Simulation summary

Experiment gives AuSO4 (Pbca) a volume of 14.71 Å³/atom (diffraction). According to r²SCAN+rVV10, AuSO₄ (No. 2) has a cell volume per atom of 14.1 Å³ per atom. At the r²SCAN level, Sr₂Bi₂O₅ (No. 46) shows an E_f of -2.01 eV per atom. According to r²SCAN, YRuO₄ (No. 14) has a cell volume per atom of 12.0 Å³ per atom. According to r²SCAN, CaRhGa (P4/nmm) has a wavelength of the dip in R(λ) of 410 nm and a dip reflectance of 43 %. At the r²SCAN level, MAX-phase Zr₂InN (at 600 K) (remark: metallic, and in good metals electrons carry most of the heat; by r2SCAN, their part is 23 W/(m K) at 300 K; the lattice part leaves out scattering by electrons, so may be too high) shows a phonon thermal conductivity (κ_ph) of 6.0 W/(m K), a monoisotopic lattice thermal conductivity of 6.2 W/(m K), a κ_ph with boundary scattering for 100 nm grains of 4.6 W/(m K), a phonon thermal diffusivity of 2.6 mm²/s, a C_V of 2.29 MJ/(m³ K) and a heat-capacity-weighted anharmonic linewidth-to-frequency ratio in percent of 1.6. At the AFQMC on the volume (against r²SCAN) level, ZrSnO₄ (No. 13) shows a volume correction ΔV/V from AFQMC of -1.8 %. At the r²SCAN level, MgTi₄S₈ (No. 12) shows a Ti–S nearest-neighbor distance of 2.39 angstrom and a Mg–S nearest-neighbor distance of 2.57 angstrom. At the r²SCAN+rVV10 level, Rb₃GdO₃ (No. 12) shows an E_above_hull of 80 meV atom⁻¹, a cohesive energy of 4.26 eV per atom and a theoretical density of 4.66 g cm⁻³. At the r²SCAN+U level, Co3Mn3Ti2O16 (Cm) shows a magnetization M of 0.00 Bohr magnetons per atom. At the derived from diffusion Monte Carlo on cohesion (with LDA's fixed nodes) and from the RPA on formation and cohesion (on r²SCAN's orbitals) level, As₂TeSe₂ (No. 12) shows a cohesive energy missed by the RPA of 0.04 eV per atom. At the GGA-PBEsol level, ErZn2 (Imma) shows a compression modulus of 80 GPa. According to HSE06, NbRuP (No. 216) has an E_f of -0.81 eV per atom.